Computed values

Q: What does r2SCAN meta-GGA give for AuZnGe (F-43m)?
A: The flat-surface absorptance averaged over the solar spectrum is 35 %, the localized surface plasmon resonance quality factor −ε1/ε2 at 633 nm is 0.04, the reflectance R at λ = 633 nm is 49 %, the light transmittance τv of a layer of thickness 10 nm under daylight illumination is 26 %, the reflectance difference between polarizations at 633 nm is 0 points and the middle principal plasma frequency normalised by the highest is 1.

Q: What does HSE06 hybrid DFT give for Ca2YF7 (I4/mmm)?
A: The calculated direct band gap is 7.96 eV.

Q: What does PET-OMAD-S (machine-learned potential) give for spinel Mg2SiO4 (uniaxial [001] strain of +1.6%)?
A: The strain-induced change in total energy is 1.857 meV atom⁻¹ and the σ_uniaxial (tensile > 0) is 3.874 GPa.

Q: What does r2SCAN meta-GGA give for PaRuSn (C2/m)?
A: The average volume per atom is 23.2 Å^3/atom.

Task: estimate the HSE06 hybrid DFT result for CdInAlTe4 (I-4).
Answer: calculated direct band gap 1.67 eV and theoretical density 5.28 g/cm³

Task: estimate the TPSS result for Ge3Hf3N8 (Pm).
Answer: calculated Eg^dir 1.570 eV

Task: estimate the r2SCAN meta-GGA result for FeRh2S4 (Fd-3m).
Answer: average volume per atom 17.2 Å^3/atom

Q: What does r2SCAN+rVV10 give for TlAsTe2 (R-3m)?
A: The lowest optical phonon frequency is 37 cm-1 and the highest Γ-point phonon frequency including LO–TO splitting is 174 cm-1.

Q: What does RPBE give for the (001) surface of ThRu2Si2 (I4/mmm)?
A: The Ea(N2(g) dissociative adsorption, RPBE) is 1.47 eV, the dissociation barrier of adsorbed N2 (RPBE) is 1.62 eV, the ETS for N2 dissociation in RPBE is 1.47 eV, the adsorption energy of intact N2 (RPBE) is -0.15 eV and the RPBE energy of N2 fragments coadsorbed on neighboring sites is 0.02 eV.

Task: estimate the r2SCAN+U fit to orders, mean field result for BaCo2O4 (Ima2) (transition: Néel).
Answer: T_N^MF (total-energy mapping) 1047 K

Q: What does r2SCAN meta-GGA give for In2CrGeO8 (Amm2)?
A: The theoretical density is 5.03 g/cm³ and the cohesive energy is 4.66 eV per atom.

Task: estimate the DFT-LDA result for a sheet of Sb2SeTe2 (R3m) (2 layers).
Answer: cleavage energy Ecl 0.37 J m-2

Q: What does r2SCAN meta-GGA give for ScTaN2 (P6_3/mmc)?
A: The average volume per atom is 10.7 Å^3/atom.

Q: What does DFT (PBEsol) give for breithauptite (NiSb) (P63/mmc) (at 20 GPa)?
A: The lowest zone-center optical phonon frequency (negative if imaginary) is 175.0 cm-1, the ab-plane electron-phonon resistivity at 300 K is 5.261 uOhm cm, the ρph(300 K) along c is 7.032 uOhm cm, the λ is 0.223 and the electron mean free path (EMFP) at 300 K is 17.89 nm.

Task: estimate the HSE06 hybrid DFT result for ZnBeTe2 (I-42d).
Answer: average volume per atom 25.4 Å^3/atom

Task: estimate the r2SCAN meta-GGA result for SrAgP (P-6m2).
Answer: magnetization M 0.00 μB/atom

Q: What does DFT (PBEsol) give for w-InN (ε_biax = -1.2% in the (0001) plane)?
A: The K0 is 145 GPa.
In the lab, unstrained InN (wurtzite, P63mc) shows a bulk modulus of 125 GPa (X-ray diffraction).

Task: estimate the r2SCAN linear response result for RbCoO2 (I-42d).
Answer: linear-response magnon bandwidth W 193 meV, Weiss constant θ from linear-response Jij -1171 K and magnon velocity from linear response 58.7 km s⁻¹

Task: estimate the r2SCAN+rVV10 result for Na4BaBi2Te (P4/mmm).
Answer: theoretical density 4.82 g/cm³, decomposition energy (negative if stable) 42 meV atom⁻¹, cohesive energy 2.63 eV per atom and density of states at the Fermi level 0.07 per eV per atom

Q: What does r2SCAN, for the best-conducting or the mean polarisation give for half-Heusler MgCuSn?
A: The lowest plasmon energy for the electric field along the most conductive direction or averaged over directions is 2.03 eV.

Task: estimate the DFT (PBEsol) result for half-Heusler ScNiSb.
Answer: lowest zone-center optical phonon frequency (negative if imaginary) 204.7 cm-1, average lattice thermal conductivity at 300 K 15.07 W/(m K) and average lattice thermal conductivity of the isotopically pure crystal at 300 K 15.55 W/(m K)
In the lab, it shows a thermal conductivity of 8.1 W/(m K) (295 K, measured total).

Q: What does r2SCAN+U give for Cr3F7 (C2/m)?
A: The theoretical density is 3.73 g/cm³.

Q: What does DFT (PBEsol) give for zinc-blende AlP (+0.75% shear deformation between [001] and [110])?
A: The average distance from each atom to its closest neighbor is 2.368 Å, the smallest first-neighbour distance of phosphorus is 2.368 Å and the largest P–ligand distance in the first coordination shell is 2.375 Å.

Task: estimate the DFT (PBE) result for Li2Rh3Bi3 (P6_3/mcm).
Answer: calculated energy band gap 0.00 eV